Calculated properties

Calculations on triclinic C34H31NO2 (P1) with r²SCAN+rVV10 yield a n(C 2p) per atom summed over filled states of 2.9, a mean energy of the filled carbon 2p states measured from the valence band edge of -4.21 eV, a n(H 1s) per atom summed over filled states of 0.7, a mean energy of the filled hydrogen 1s states measured from the valence band edge of -5.22 eV, a n(O 2p) per atom summed over filled states of 4.8 and a mean energy of the filled oxygen 2p states measured from the valence band edge of -3.43 eV.

With r²SCAN with HSE06 band edges, we obtain for V_Sn in orthorhombic HfSnO4 (Cmmm) a (−4/−3) defect level above the top of the valence band of 1.85 eV and a (−4/−3) defect level below the bottom of the conduction band of 2.27 eV.

With r²SCAN+rVV10, we obtain for trigonal KErSnCl6 (P312) (remark: 4f levels left out) an energy above the convex hull of 38 meV per atom, a calculated density of 3.20 g/cm3 and a spin-orbit-corrected formation energy per atom of -2.106 eV/atom.

With r²SCAN+rVV10, we obtain for maslovite (BiPtTe) an unscreened free-electron (Drude) plasma energy of 3.89 eV, a lowest plasmon energy ħω_pl of 17.90 eV, a total solar absorptance of an opaque surface of 45 %, a light transmittance τv of a 10 nm layer of 19 % and an absorptive part ε2 of the interband dielectric function averaged from 800 to 2500 nm of 27.

Calculations on LaNiO3 (Pnma) with r2SCAN meta-GGA yield a magnetic moment per atom of 0.20 μB/atom.

With r²SCAN with independent particles and r²SCANh's gap, at long wavelengths, we obtain for trigonal Pb5Bi2Te8 (P-3m1) (gap: own, wavelength: 589, thickness: 500) a long-wavelength refractive index (IPA) of 4.53 and a static birefringence Δn (IPA) of 0.104.

Calculations on triclinic C7H5NdO7S (P-1) with r²SCAN and r²SCAN+rVV10 yield a low-frequency dielectric constant of 5.7.

With HSE06 hybrid DFT, we obtain for monoclinic TlPm(SO4)2 (C2/m) (remark: 4f levels left out) a calculated smallest direct band-gap energy Eg,dir of 6.75 eV.

Calculations on monoclinic Zn2Sn2Sb3As (C2) with r²SCAN+rVV10 yield an energy above the convex hull of 11 meV per atom, a cohesion energy of 2.83 eV/atom, a calculated density of 5.70 g/cm3 and a spin-orbit-corrected formation energy per atom of -0.113 eV/atom.

Calculations on K3Pm2TmSe6 (C2/m) with r²SCAN+rVV10 (remark: 4f levels left out) yield an energy above the convex hull of 4 meV per atom and a calculated density of 4.97 g/cm3.

Calculations on hexagonal SrCo6O11 (P6_3/mmc) with r²SCAN+U yield a mass-specific heat capacity at 300 K of 0.519 J/(g K).

Calculations on holes in NaClO4·2H2O (P-1) with r²SCAN + SOC (remark: The holes are so heavy that they may hop rather than move in bands, which the calculation assumes) yield a Seebeck coefficient at 300 K and a carrier concentration of 1e+18 cm⁻³ of 786 uV/K, a Seebeck coefficient at 300 K and a carrier concentration of 1e+19 cm⁻³ of 587 uV/K, a Seebeck coefficient at 300 K and a carrier concentration of 1e+20 cm⁻³ of 389 uV/K and a Seebeck coefficient at 300 K and a carrier concentration of 1e+21 cm⁻³ of 194 uV/K.

With r2SCAN meta-GGA, we obtain for cubic Cs2KScF6 (Fm-3m) a G of 19 GPa and a Young's modulus of 49 GPa.

With r²SCAN + SOC, we obtain for wolframite-type NaScW2O8 a SOC-induced valence-band spin splitting of 0.00 meV, a linear spin-splitting coefficient for holes of 0.00 eV Å, a spin splitting of the conduction band of 0.00 meV and a conduction-band spin-splitting constant α of 0.00 eV Å.

Calculations on CsLi2VO4 (I-42m) with r2SCAN meta-GGA yield a lowest q = 0 optical phonon frequency ν_opt (minus sign if imaginary) of -76.62 cm^-1, a ⟨ε∞⟩ of 3.158, a static refractive index n(0) averaged over directions of 1.777 and a birefringence (ne − no) of 0.031.

With r²SCAN+rVV10, we obtain for C6H24Cl6N3Sb (P-1) a volume per atom of 11.1 Å³/atom.

With r2SCAN meta-GGA, we obtain for orthorhombic Rb2PdO2 (Immm) a ΔEf of -1.12 eV/atom.

Calculations on Mg6As3P (P-3m1) with r²SCAN+rVV10 yield a volume per atom of 20.6 Å³/atom.

With r²SCAN+U shifted to the HSE06 gap, we obtain for trigonal CoVAsO6 (P-31c) a calculated E_onset − Eg of 0.16 eV, a threshold energy for direct absorption of 10 per micrometer of 2.52 eV, a direct contribution to the absorption coefficient at 589 nm of 0.00 per μm and an ideal solar conversion efficiency of a 0.5 micron thick PV cell without phonon-assisted absorption of 14.8 %.

With r2SCAN meta-GGA, we obtain for orthorhombic CaLaRhGa (Amm2) a first-neighbor distance r(Rh–Ga) of 2.60 Å, a first-neighbor distance r(La–Rh) of 2.97 Å and a first-neighbor distance r(Ca–Ga) of 3.05 Å.

Calculations on monoclinic C10H10F6IN2P (C2/m) with r²SCAN+D3(BJ) (remark: doubtful: two programs disagree under rVV10) yield a b lattice parameter of 6.578 Å. In the lab, it shows a = 13.683, b = 6.749, c = 8.405 Å (single crystal, 170 K, single-crystal X-ray diffraction, on the paper's own axes).

With r2SCAN meta-GGA, we obtain for tetragonal LiTa6C6F2 (P-4m2) a bulk modulus of 213 GPa.

Calculations on Nb6Mo5Co (Immm) with PET-OMat-S (machine-learned potential) (remark: without LO-TO splitting) yield a highest-frequency Γ mode without LO–TO splitting of 246 cm^-1.

Calculations on orthorhombic TbScO3 (Pnma) with HSE06 hybrid DFT (remark: 4f levels left out) yield a calculated band gap Eg of 6.37 eV. Experimentally, TbScO3 (Pnma) has a band gap of 5.61 eV (film, ellipsometry).